Formula, Space group, Case, Functional, Remark, Bulk resistivity at room temperature [uOhm cm], lab value
MgSnZn, "P63mc, hexagonal", -, PBEsol, -, 24.4, -
Ba4ZnAl, P4/mmm, -, PBEsol, -, 50.3, -
divanadium phosphide (V2P), "Pnma, orthorhombic", -, r2SCAN, -, 47.0, -
Pt5AgP, P4/mmm, -, PBEsol + spin-orbit coupling, -, 27.0, -
Zr2AlSi2, C2/c, -, r2SCAN, -, 27.6, -
rock-salt YBi, Fm-3m, -, r2SCAN, -, 27.0, "resistivity 20 μΩ cm (single crystal, 300 K, four-probe)"
GaGd, "Cmcm, orthorhombic", -, PBEsol, -, 74.0, -
CuMoPtTa, "Pmmm, orthorhombic", same cell size and shape as TaMoIrPt, r2SCAN, -, 21.0, -
C2InPdTi4, "P-6m2, hexagonal", -, r2SCAN, -, 60.7, -
Ho2PbPd2, "P4/mbm, tetragonal", -, r2SCAN, -, 27.0, -
SbSnV6, "Pm-3, cubic", -, PBEsol, -, 83.6, -
IrLaP, "I41md, tetragonal", -, r2SCAN, -, 103.6, -
CaIn5Pd, "P4/mmm, tetragonal", -, r2SCAN, -, 13.5, -
MoNiSn, "P63/mmc, hexagonal", -, PBEsol, -, 40.8, -
AgPt2Ru, "P4/mmm, tetragonal", -, r2SCAN, -, 15.7, -
antiperovskite Ti3InC, Pm-3m, -, r2SCAN, -, 43.0, -
InTa2Ti2, "I4/mmm, tetragonal", -, PBEsol + spin-orbit coupling, -, 30.0, -
AlLa2Si, "Amm2, orthorhombic", -, PBEsol, -, 76.1, -
Al5CuLaPd, "Imm2, orthorhombic", -, r2SCAN, -, 20.0, -
ζ-N3Ti4, -, -, r2SCAN, -, 40.0, -
B2CoW2, "Immm, orthorhombic", -, r2SCAN, -, 18.0, -
Fe3Ir4, "I4/mmm, tetragonal", -, PBEsol, -, 26.0, -
IrRu5, "P-62m, hexagonal", -, r2SCAN, -, 8.6, -
AgGe2NiY, "I-4m2, tetragonal", -, r2SCAN, -, 16.9, -
MgZn2-type Re2Sc, -, -, PBEsol + spin-orbit coupling, -, 39.0, -
BHf3N2, "Cmcm, orthorhombic", -, r2SCAN, -, 27.9, -
RuSiTb, "Pnma, orthorhombic", -, r2SCAN, -, 76.0, -
AgGeTi6, "P-6m2, hexagonal", -, PBEsol, doubtful, 106.5, -
hexagonal close-packed lutetium, -, "(11-20) biaxial strain, ε = +1%", r2SCAN, -, 53.7, "unstrained Lu (hcp, P63/mmc): resistivity 58.2 μΩ cm (298 K)"
primitive tetragonal B4Rh4Y, -, -, r2SCAN, -, 74.0, -
Ti4P3, I-43d, -, r2SCAN, -, 69.0, -
Ho2Au2In, P4/mbm, -, r2SCAN, -, 42.0, -